HSE06 predicts that Ti3W2Al (P4/mmm, #123) has a volume per atom of 16.1 Å³ per atom.

HISS+SOC gives TiTaW2 (F-43m, #216) a volume per atom of 16.3 Å³ per atom.

PBEsol gives Ir2NiRhAl2 (P4mm) (at 5 GPa) a volume per atom of 12.8 Å³ per atom.

r2SCAN predicts that CuAl2SbSe2 (I-4m2, #119) has a volume per atom of 24.1 Å³ per atom.

PBEsol predicts that LaAuIn3 (I4mm, #107) has a volume per atom of 24.8 Å³ per atom.

r2SCAN predicts that Au5AgP (P4/mmm, #123) has a volume per atom of 17.9 Å³ per atom.

r2SCAN gives BaPt4Ge (C2/m) a volume per atom of 20.1 Å³ per atom.

r2SCAN predicts that ErBiGeO5 (Pbca, #61) has a volume per atom of 13.9 Å³ per atom. Experiment gives it a volume of 13.86 Å³/atom (diffraction).

r2SCAN gives Sc2Hf8Sn2N9 (P4/mmm, #123) a volume per atom of 14.0 Å³ per atom.

r2SCAN predicts that Na5TcO6 (C2/m, #12) has a volume per atom of 11.8 Å³ per atom.

SevenNet-0 (machine-learned potential) predicts that Ge2SO3 (P21) has a volume per atom of 18.1 Å³ per atom.

r2SCAN predicts that BeCdO2 (I-42d) (+2% uniaxial strain along [100]) has a volume per atom of 10.5 Å³ per atom.

r2SCAN predicts that TlNbTeO6 (Ima2, #46) has a volume per atom of 15.2 Å³ per atom.

PBEsol predicts that MnP-type iridium monosilicide has a volume per atom of 14.0 Å³ per atom. Experiment gives it a volume of 13.99 Å³/atom (diffraction).

r2SCAN gives AlBP2 (R3m, #160) (at 6 GPa) a volume per atom of 15.2 Å³ per atom.

rVV10 gives Mo2S2SeTe (Pm, #6) a volume per atom of 21.3 Å³ per atom.

PBEsol gives EuIr2Si2 (I4/mmm, #139) a volume per atom of 16.7 Å³ per atom. As measured, it has a volume of 16.78 Å³/atom (diffraction).

r2SCAN gives D022 vanadium trialuminide a volume per atom of 14.4 Å³ per atom.

r2SCAN predicts that CsCuHfTe3 (Cmcm, #63) has a volume per atom of 32.6 Å³ per atom.

optB86b-vdW predicts that boron monoselenide (BSe) (R-3m, #166) has a volume per atom of 16.3 Å³ per atom.

r2SCAN predicts that Cd3Zn2Te4Se (Cm, #8) has a volume per atom of 31.1 Å³ per atom.

r²SCAN+rVV10 gives Mo2Te3S (P3m1, #156) a volume per atom of 23.5 Å³ per atom.

r²SCAN+rVV10 predicts that Ag3SbSe2S2 (C2, #5) has a volume per atom of 24.3 Å³ per atom.

r2SCAN gives ScGaAl2N4 (Cm, #8) (-3% uniaxial strain along [001]) a volume per atom of 11.5 Å³ per atom.